Simulation summary

With rVV10, we obtain for orthorhombic zirconium(IV) oxide in Pca2<sub>1</sub> (ε<sub>biax</sub> = -0.5% in the (010) plane) a computed band-gap energy of 3.9 eV. In experiments on unstrained ZrO2 (P21/c), the band gap is 5.5 eV.